DFT results

* intermetallic ZrRh2 (P63/mmc, #194): r2SCAN meta-GGA energy above the convex hull 38 meV per atom, cohesion energy 6.31 eV per atom, electronic DOS g(E_F) 0.52 per eV per atom, band value of the electronic specific heat coefficient 3.69 mJ/(mol K²), theoretical density 10.25 g/cm^3
* intermetallic ZrCo2Ga3 (Cmcm, #63): r2SCAN meta-GGA energy above the convex hull 91 meV per atom, cohesion energy 4.26 eV per atom, electronic DOS g(E_F) 0.49 per eV per atom, band value of the electronic specific heat coefficient 6.90 mJ/(mol K²), theoretical density 7.94 g/cm^3
* LaPdGe (lanthanum palladium germanide) (P63/mmc, #194): PBEsol+DMFT Sommerfeld constant 7.143 mJ/(mol K²)
* hcp copper (Cu) (P63/mmc, #194): DFT (PBEsol) lowest q = 0 optical phonon frequency ν_opt (minus sign if imaginary) 111.8 cm-1, direction-averaged CLTE at room temperature 14.33 ppm/°C, CTE perpendicular to c at room temperature 14.25 ppm/°C, linear thermal expansion coefficient parallel to the c axis at room temperature 14.48 ppm/°C, mode-averaged Grüneisen parameter at room temperature 2.040, heat capacity at room temperature under constant pressure 24.31 J/(mol K); vs experimental value: Cu (Fm-3m): linear thermal expansion coefficient = 17 10⁻⁶/K (mean value), linear thermal expansion coefficient = 16.8 10⁻⁶/K (hard-drawn), Grüneisen parameter = 2 (295 K, from tabulated expansion); Cu (fcc, Fm-3m): heat capacity = 24.5 J/(mol K) (293 K)
* Sr3Zn4Al4 (I-43m): r2SCAN meta-GGA energy above the convex hull 64 meV per atom, cohesion energy 2.57 eV per atom, electronic DOS g(E_F) 0.40 per eV per atom, band value of the electronic specific heat coefficient 10.2 mJ/(mol K²), theoretical density 4.13 g/cm^3
* Hf2ZnN (hafnium zinc nitride) (P63/mmc, #194): r2SCAN, harmonic upper edge divided by lower edge of the lowest-frequency gap in the r2SCAN phonon spectrum (set to 1 without a gap) 2.06, zero-point energy (ZPE) calculated with r2SCAN 41.9 meV per atom, entropy of lattice vibrations at 298 K at the r2SCAN level 124.0 J/(mol K), harmonic ρc_v(298 K) from r2SCAN 2.341 MJ/(m³·K)
* Zr6AgSb2 (zirconium silver antimonide) (P-62m, #189): r2SCAN meta-GGA energy above the convex hull 36 meV per atom, cohesion energy 5.17 eV per atom, electronic DOS g(E_F) 0.75 per eV per atom, band value of the electronic specific heat coefficient 15.93 mJ/(mol K²), theoretical density 7.42 g/cm^3, DFT+SOC formation energy -0.498 eV per atom
* NbRhSi (niobium rhodium silicide) (F-43m, #216): DFT (PBEsol) lowest q = 0 optical phonon frequency ν_opt (minus sign if imaginary) 252.3 cm-1, direction-averaged CLTE at room temperature 5.418 ppm/°C, mode-averaged Grüneisen parameter at room temperature 1.485, heat capacity at room temperature under constant pressure 67.35 J/(mol K), entropy (298.15 K) 75.00 J/(mol K), signed birefringence (n_ε − n_ω) 0.000
* intermetallic Zr8Cr (I4/mmm, #139): PBEsol+DMFT Sommerfeld constant 38.160 mJ/(mol K²)
* BaSr2Sc2O5I2 (I4/mmm, #139): a learned potential, harmonic, at constant volume, without any electrons' part, on a structure that the potential relaxed and DFT didn't harmonic vibrational heat capacity at T = 298 K using a machine-learning force field (MLFF) 257 J/(mol K)
* SrLa6Te8 (Fm-3m): r2SCAN+rVV10 energy above the convex hull 16 meV per atom, cohesion energy 5.02 eV per atom, electronic DOS g(E_F) 0.35 per eV per atom, band value of the electronic specific heat coefficient 12.2 mJ/(mol K²), theoretical density 6.00 g/cm^3, DFT+SOC formation energy -1.860 eV per atom
* Sr2AlMoO6 (strontium aluminum molybdenum oxide) (I4/mmm, #139): r2SCAN+U phonon entropy S_ph(50 K) 11 J/(mol K), phonon entropy S_ph(100 K) 48 J/(mol K), phonon entropy S_ph(200 K) 131 J/(mol K), phonon entropy S_ph(298 K) 202 J/(mol K), phonon entropy S_ph(600 K) 353 J/(mol K), phonon entropy S_ph(1000 K) 474 J/(mol K)
* MgTa3S6 (magnesium tantalum sulfide) (P6322, #182): r2SCAN meta-GGA energy above the convex hull 0.0 meV per atom, cohesion energy 5.71 eV per atom, electronic DOS g(E_F) 0.30 per eV per atom, band value of the electronic specific heat coefficient 7.1 mJ/(mol K²), theoretical density 6.73 g/cm^3, DFT+SOC formation energy -1.374 eV per atom
* La6SnSb2Te3 (C2/m, #12): r2SCAN+rVV10 energy above the convex hull 5 meV per atom, cohesion energy 5.13 eV per atom, electronic DOS g(E_F) 0.38 per eV per atom, band value of the electronic specific heat coefficient 10.7 mJ/(mol K²), theoretical density 6.32 g/cm^3, DFT+SOC formation energy -1.633 eV per atom
* intermetallic Y2Pt3Cu (P63/mmc, #194): r2SCAN meta-GGA energy above the convex hull 24 meV per atom, cohesion energy 5.90 eV per atom, electronic DOS g(E_F) 0.39 per eV per atom, band value of the electronic specific heat coefficient 5.52 mJ/(mol K²), theoretical density 12.66 g/cm^3, DFT+SOC formation energy -1.021 eV per atom
* TiRu5Si4 (titanium ruthenium silicide) (P4/mmm, #123): r2SCAN meta-GGA energy above the convex hull 87 meV per atom, cohesion energy 6.18 eV per atom, electronic DOS g(E_F) 0.24 per eV per atom, band value of the electronic specific heat coefficient 5.7 mJ/(mol K²), theoretical density 8.66 g/cm^3
* Th3AsN3 (R3m, #160): r2SCAN, harmonic upper edge divided by lower edge of the lowest-frequency gap in the r2SCAN phonon spectrum (set to 1 without a gap) 1.06, zero-point energy (ZPE) calculated with r2SCAN 45.0 meV per atom, entropy of lattice vibrations at 298 K at the r2SCAN level 200.2 J/(mol K)
* Zr4IrCu (Cmmm): r2SCAN meta-GGA energy above the convex hull 25 meV per atom, cohesion energy 6.05 eV per atom, electronic DOS g(E_F) 0.44 per eV per atom, band value of the electronic specific heat coefficient 6.24 mJ/(mol K²), theoretical density 8.89 g/cm^3, DFT+SOC formation energy -0.419 eV per atom
* CaZr(AsO4)2 (I-4m2, #119): r2SCAN meta-GGA isochoric molar heat capacity at 50 K 26 J/(mol K), isochoric molar heat capacity at 100 K 88 J/(mol K), isochoric molar heat capacity at 200 K 172 J/(mol K), isochoric molar heat capacity at 298 K 217 J/(mol K), isochoric molar heat capacity at 600 K 270 J/(mol K), isochoric molar heat capacity at 1000 K 288 J/(mol K)
* MgAs2O6 (P-31m, #162): r2SCAN, quasi-harmonic to first order, at constant pressure, with the electrons' part, if any r2SCAN isobaric heat capacity at room temperature 153.0 J/(mol K)
* intermetallic Cr2Ru3Ir3 (Fmmm, #69): PBEsol+DMFT Sommerfeld constant 34.696 mJ/(mol K²)
* Y8PdS3 (yttrium palladium sulfide) (P63mc, #186): r2SCAN+rVV10 energy above the convex hull 107 meV per atom, cohesion energy 5.25 eV per atom, electronic DOS g(E_F) 0.60 per eV per atom, band value of the electronic specific heat coefficient 16.9 mJ/(mol K²), theoretical density 4.71 g/cm^3
* SrY4Se5 (strontium yttrium selenide) (C2/m, #12): r2SCAN+rVV10 energy above the convex hull 18 meV per atom, cohesion energy 5.38 eV per atom, electronic DOS g(E_F) 0.40 per eV per atom, band value of the electronic specific heat coefficient 9.4 mJ/(mol K²), theoretical density 5.63 g/cm^3
* Ni13Cu3 (Amm2): r2SCAN meta-GGA energy above the convex hull 39 meV per atom, cohesion energy 4.47 eV per atom, electronic DOS g(E_F) 1.20 per eV per atom, band value of the electronic specific heat coefficient 45.4 mJ/(mol K²), theoretical density 9.28 g/cm^3
* La2CuAl7 (P-4m2): r2SCAN meta-GGA energy above the convex hull 41 meV per atom, cohesion energy 4.11 eV per atom, electronic DOS g(E_F) 0.28 per eV per atom, band value of the electronic specific heat coefficient 6.5 mJ/(mol K²), theoretical density 4.29 g/cm^3
* Mn3N (manganese nitride) (P6322, #182): r2SCAN, harmonic, at constant volume lattice specific heat at 298 K in the harmonic approximation (r2SCAN) 86.0 J/(mol K)
* MoBr6 (molybdenum bromide) (R-3, #148), pressure: 8 GPa: PBEsol+DMFT Sommerfeld constant 1.652 mJ/(mol K²)
* HfGaAl6 (Cmmm): r2SCAN meta-GGA energy above the convex hull 116 meV per atom, cohesion energy 3.95 eV per atom, electronic DOS g(E_F) 0.39 per eV per atom, band value of the electronic specific heat coefficient 7.44 mJ/(mol K²), theoretical density 5.07 g/cm^3, DFT+SOC formation energy -0.110 eV per atom
* intermetallic Ti2Ag (P2/m, #10): PBEsol+DMFT Sommerfeld constant 18.651 mJ/(mol K²)
* intermetallic Hf2ZrV9 (R-3m, #166): r2SCAN meta-GGA energy above the convex hull 83 meV per atom, cohesion energy 4.96 eV per atom, electronic DOS g(E_F) 1.13 per eV per atom, band value of the electronic specific heat coefficient 32.0 mJ/(mol K²), theoretical density 7.76 g/cm^3, DFT+SOC formation energy 0.077 eV per atom
* CaBiCr2O8 (calcium bismuth chromium oxide) (F222, #22): r2SCAN+U energy above the convex hull 49 meV per atom, electronic DOS g(E_F) 0.14 per eV per atom, band value of the electronic specific heat coefficient 4.1 mJ/(mol K²), theoretical density 4.81 g/cm^3, DFT+SOC formation energy -1.983 eV per atom
* ordered Ta0.6Nb0.4 (I4/mmm, #139): PBEsol+DMFT Sommerfeld constant 3.350 mJ/(mol K²)